First-principles data

According to DFT (r2SCAN), CaYCuZn (space group P4mm) has a shear modulus μ of 28.4 GPa, a tensile modulus of 71.7 GPa, a Poisson's ratio σ of 0.26, a mass density of 4.76 g/cm3, a bulk modulus under hydrostatic loading of 49.9 GPa and an A^U of 0.02.
At the DFT (r2SCAN) level, CoPdP (space group P4/nmm) shows a lowest optical phonon frequency at Γ (imaginary shown as negative) of 64.29 cm⁻¹.
According to r2SCAN+U, DyMn2O5 (space group Pbam) has a mean Bader charge on dysprosium atoms of 2.24 e, a mean Bader charge on manganese atoms of 1.91 e and a mean Bader charge on oxygen atoms of -1.21 e.
According to DFT (r2SCAN), Ta3Nb3Pt2 (space group R32) has a stiffness matrix element C11 of 356 GPa, a stiffness matrix element C12 of 149 GPa, a stiffness matrix element C13 of 178 GPa, a stiffness matrix element C33 of 323 GPa, a stiffness matrix element C44 of 126 GPa and a stiffness matrix element C14 of 37.6 GPa.
At the hybrid DFT (HSE06) level, CdCo2F6 (space group P-31m) shows a maximum magnitude of the atomic-sphere moment μ(Co) of 2.66 μ_B.
According to DFT-PBE, chromic sulfate (Cr2(SO4)3) (space group R-3) has an atomic volume of 13 Å3/atom. Experimentally, Cr2(SO4)3 (R-3) has a volume of 12.30 Å³/atom (diffraction).
According to DFT (r2SCAN), hexagonal lithium zinc antimonide has a NLO coefficient d_powder of 166 pm/V, a maximum second-order NLO coefficient d for co-polarized fundamental and SH waves of 409 pm/V and a Miller's ratio of 0.069 pm/V.
According to r2SCAN+rVV10 shifted to the HSE06 gap, CsDyMgCl6 (space group P312) has a long-wavelength refractive index of 1.62, a clamped-ion dielectric permittivity ε(∞) of 2.62, a real refractive index (589 nm) of 1.64, a static electronic birefringence of 0.005, a birefringence value (Δn) at λ = 589 nm of 0.006 and a constringence of 45.
At the DFT (r2SCAN) level, Bi3O4Br (space group Pnna) shows a VB1–VB2 splitting of 0.00 eV.
According to hybrid DFT (HSE06), LiBiSeS (space group R3m) has a theoretical E_g of 1.8 eV.
At the DFT (r2SCAN) level, Ca2Ni15Cu2 (space group R-3m) shows a Ni 3d orbital occupancy per atom of 8.9, an occupied Ni 3d band centre relative to E_F of -2.08 eV, a Cu 3d orbital occupancy per atom of 9.8 and an occupied Cu 3d band centre relative to E_F of -2.92 eV.
At the r2SCAN+rVV10 shifted to the HSE06 gap level, C14H20N2O3 (space group C2) shows a threshold energy for direct absorption of 1 per micrometer of 4.90 eV, a theoretical blueshift of the absorption onset from the bandgap of 0.04 eV, a threshold energy for direct absorption of 10 per micrometer of 4.97 eV, a direct optical absorption coefficient α at λ = 589 nm of 0.00 per μm and a photovoltaic efficiency limit of a 0.5 μm film from direct optical transitions of 0.0 %.
At the r2SCAN+rVV10 level, Rb2EuMgBi2 (space group P-4m2) shows a theoretical smallest valence-to-conduction band separation at the same k-point of 0.19 eV and a theoretical energy gap including spin-orbit interaction of 0.00 eV.
At the r2SCAN+rVV10 level, C16H40As2N2Se6 (space group P-1) shows a m_e* of 3.30 m0.
According to r2SCAN with HSE06 band edges, Zn_Li in Li2Pt(IO3)6 (space group P3) (site 1a at 0 0 0, in equilibrium with the phases into which the crystal would decompose) has a formation energy in the +1 charge state with the Fermi level at the valence band maximum of -1.34 eV, a formation energy in the 0 charge state with the Fermi level at the valence band maximum of 0.97 eV and a formation energy in the -1 charge state with the Fermi level at the valence band maximum of 3.83 eV.
According to r2SCAN+rVV10, Rb2LiU2S6 (space group C2/m) has an atomic volume of 29 Å3/atom.